DFT results

r²SCAN gives Ga3O2 [P-3m1] a density of 6.08 g/cm³, an E_coh per atom of 4.11 eV per atom and an electronic DOS g(EF) of 0.132 per eV per atom.
GGA-PBE predicts that a neutral Pt interstitial (Pt_i) in 1T-PtSe2 (under -2% of biaxial strain in the (0001) plane, 27-atom cell) has a near-Fermi-level density of states (DOS, window half-width ≈ 0.4 eV) of 0.353 states/eV per atom.
WC predicts that ZrPdSi [F-43m] has a theoretical VBM–CBM gap of 0.79 eV.
r²SCAN gives TaN [P6_3/mmc] a mean atomic volume of 10.6 A^3/atom. In experiments on it, the volume is 9.89 Å³/atom (diffraction).
r2SCAN+U predicts that Cs2FeO3 [Cmcm] has a density of 5.29 g/cm³.
r²SCAN predicts that Na2NbWO5N [Pc] has a magnetization M of 0.00 μB per atom.
PET-OMAD-S (machine-learned potential) gives rutile ZnF2 [P42/mnm] a frequency of the lowest Γ-point optical mode (negative values denote imaginary frequencies) of -40.57 1/cm.
r2SCAN0 gives alpha-B [R-3m] (-1% biaxial strain in the (0001) plane) a theoretical VBM–CBM gap of 2.49 eV. Experimentally, unstrained B (β (rhombohedral), R-3m) has a band gap of 1.6 eV.
MEAM (force field) predicts that NiCu3 [Pmmm] (-3.6% biaxial strain in the (001) plane, other dimensions held) has an energy difference ΔE with respect to the unstrained lattice of 37.77 meV per atom and an average in-plane stress (σxx + σyy)/2 (tensile > 0) of -15.97 GPa.
r²SCAN gives Pd2Al [Pnma] a magnetization M of 0.00 μB per atom.
r2SCAN+D3(BJ) gives KCl (at 8 GPa) an electron band mass of 0.56 mₑ. Experiment gives KCl (rock salt, Fm-3m) at ambient pressure an electron mass of 0.92 m_e (polaron mass).
LDA gives a sheet of Hf2N2ClBr [R3m] (2 layers) an energy of cleavage of 0.21 J/m².
GGA-PBEsol gives delafossite CuInO2 [R-3m] an a-axis lattice constant of 3.299 angstrom, a lattice parameter c of 17.37 angstrom, a density of 6.399 g/cm³ and a ⟨dNN⟩ of 1.922 angstrom. In experiments on it, a = 3.29, c = 17.39 Å (3-layer polytype, powder).
PET-OMat-S (machine-learned potential) predicts that In3BN4 [R-3m] (remark: without LO-TO splitting) has a top zone-centre optical mode of 610 1/cm.
r2SCAN+rVV10 predicts that TlCuThSe3 [Cmcm] has a density of 7.57 g/cm³, an E_hull (compound itself excluded from the hull) of -23 meV per atom and an E_coh per atom of 4.71 eV per atom.
r2SCAN+U predicts that Li2MgCr2O5 [C2] has an E_f of -2.53 eV per atom.
r²SCAN gives Ti4NbMoAl2 [I4/mmm] a mean atomic volume of 16.2 A^3/atom.
r²SCAN predicts that W has a bulk resistivity at room temperature of 5.1 μΩ·cm. In the lab, it shows a resistivity of 5.5 μΩ cm (bulk value).
GGA-PBEsol predicts that beta-Sn [I41/amd] (+2.4% biaxial strain in the (001) plane) has a frequency of the lowest Γ-point optical mode (negative values denote imaginary frequencies) of 37.68 1/cm, a phonon contribution to the basal-plane electrical resistivity at room temperature of 9.648 μΩ·cm, a phonon-induced electrical resistivity in the c direction at room temperature of 13.01 μΩ·cm, an electron-phonon coupling strength λ of 0.812 and an electronic mean free path at room temperature of 8.280 nm. When unstrained Sn (I41/amd) is measured, the electron–phonon coupling constant is 0.72 (tunnelling). When unstrained Sn (tetragonal, I41/amd) is measured, the resistivity is 13.13 μΩ cm (single crystal, along c, 273 K). When unstrained Sn (β, I41/amd) is measured, the resistivity is 9.9 μΩ cm (single crystal, in the basal plane, 298 K).
GGA-PBEsol gives CsPbClF2 [P4mm] a density of 5.07 g/cm³.
r²SCAN gives Sc8O11 [P-1] (remark: without LO-TO splitting) a top zone-centre optical mode of 661 1/cm.
r²SCAN predicts that CsFe2N2 [I4/mmm] has a mean atomic volume of 15.6 A^3/atom.
r²SCAN gives the (100) surface of ReRh [Pmma] a surface energy of 2.94 J/m².
GGA-PBEsol predicts that ferroelectric LiTaO3 has a total (electronic + ionic) dielectric constant of 40.4. In experiments on it, the static permittivity is 47 (LiNbO3 type, single crystal).